compound, space group, case, method, mean atomic volume [A^3/atom], experiment
K2NaMoO3F3, "P4_2nm, tetragonal", -, DFT (r2SCAN), 14.7, -
Sr2CrO3, Immm, -, DFT-PBE, 15.0, -
CsCl-type RhIn, -, -, PET-OMAD-S (machine-learned potential), 16.2, volume = 16.32 Å³/atom (diffraction)
zinc-blende GaP, -, -, DFT-PBE, 21.3, volume = 20.24 Å³/atom (diffraction)
BiSbSe2S, "P3m1, trigonal", -, r²SCAN+D4, 27.8, -
HfN, "P6_3/mmc, hexagonal", -, DFT-PBE, 11.7, HfN (Fm-3m): volume = 11.53 Å³/atom (diffraction)
zinc-blende AlP, "F-43m, cubic", under 8 GPa pressure, GFN1-xTB (tight binding), 19.6, -
BaAlGeH, P3m1, -, DFT-PBEsol, 20.6, "volume = 21.32 Å³/atom (300 K, diffraction)"
YCuAl3, "I4mm, tetragonal", -, DFT (r2SCAN), 18.0, -
AuTeBr8, "P-1, triclinic", -, r²SCAN+D4, 33.6, volume = 33.77 Å³/atom (diffraction)
ScInGaN3, P3m1, -, PET-MAD-S 1.6+D3(BJ) (machine-learned potential), 10.9, -
RbSnICl2, Pnma, -, r²SCAN+rVV10, 36.0, -
Dy3CoGaSe7, "P6_3, hexagonal", -, DFT (r2SCAN), 23.3, -
CsCl-type RuGa, -, -, DFT (r2SCAN), 13.5, volume = 13.64 Å³/atom (diffraction)
cubic perovskite KCaH3, -, -, HSE06+D3, 16.8, -
Zn2VN3, "Cmc2_1, orthorhombic", -, DFT (r2SCAN), 11.5, -
1T-NbTe2, P-3m1, -, PET-OMAD-S (machine-learned potential), 25.6, NbTe2 (C2/m): volume = 26.20 Å³/atom (diffraction)
cuprite Cu2O, -, under 12 GPa pressure, PET-OMat-S+D3(BJ) (machine-learned potential), 11.7, Cu2O (Pn-3m) at ambient pressure: volume = 12.97 Å³/atom (diffraction)
NaH4N3C3O4, "P-1, triclinic", -, PBE+D3(BJ), 9.9, "volume = 9.97 Å³/atom (296 K, diffraction)"
RbPbF3, "Pnma, orthorhombic", -, DFT (r2SCAN), 19.2, -
CaRh2Ge2, "I4/mmm, tetragonal", -, DFT-PBEsol, 17.6, -
ordered Zr0.5Ti0.5S2, "P2_12_12, orthorhombic", -, r²SCAN+rVV10, 20.6, -
ordered Ge0.75Si0.25, "P-4m2, tetragonal", -3% biaxial strain parallel to (001), DFT (r2SCAN), 21.2, -
Li2AlBS4, "I-4, tetragonal", -, DFT (r2SCAN), 17.4, -